## Al2Y6SiS14 (space group P3)
hybrid DFT (HSE06) results
computed E_gap: 3.4 eV

## PbRhTa (space group F-43m)
DFT (PBEsol) results
computed E_gap: 1.1 eV

## CaB2C2 (space group I4/mcm)
DFT (r2SCAN) results
computed E_gap: 0.7 eV

## magnesium cobalt diphosphate (MgCoP2O7) (space group P-1)
r²SCAN+U results
computed E_gap: 3.7 eV

## W2Ca3N6 (space group I4/mmm), +2% biaxial strain in the (001) plane
hybrid DFT (HSE06) results
computed E_gap: 0.0 eV

## C54 titanium disilicide (space group Fddd), +1.6% biaxial strain in the (100) plane
HSEsol results
computed E_gap: 0.0 eV
expt.: unstrained TiSi2 (face-centred orthorhombic, Fddd): band gap 0 eV (a metal, no gap)

## Ba4AgAu2Bi (space group R-3m)
HSE12s results
computed E_gap: 0.0 eV

## Sc3NiIr (space group Pmmn)
DFT (r2SCAN) results
computed E_gap: 0.0 eV

## Zn4AgCa (space group F-43m)
DFT (r2SCAN) results
computed E_gap: 0.0 eV

## V2SiO4 (space group Fd-3m)
hybrid DFT (HSE06) results
computed E_gap: 3.1 eV

## Ga4HCl6 (space group Pmn21)
hybrid DFT (HSE06) results
computed E_gap: 4.3 eV

## KGdS2 (space group R-3m)
hybrid DFT (HSE06) results
computed E_gap: 3.2 eV
expt.: KGdS2 (R-3m): optical gap 3.76 eV (at room temperature, from photoluminescence excitation spectra, on an Eu-doped single crystal)

## Zr4Sb2O13 (space group P1)
hybrid DFT (HSE06) results
computed E_gap: 3.8 eV

## BaNiPdP4 (space group I-4m2), -1% uniaxial strain along [100]
hybrid DFT (HSE06) results
computed E_gap: 0.0 eV

## C6H11N2O4P (space group C2221)
hybrid DFT (HSE06) results
computed E_gap: 6.3 eV

## Tl4NaBr5 (space group Immm)
hybrid DFT (HSE06) results
computed E_gap: 2.7 eV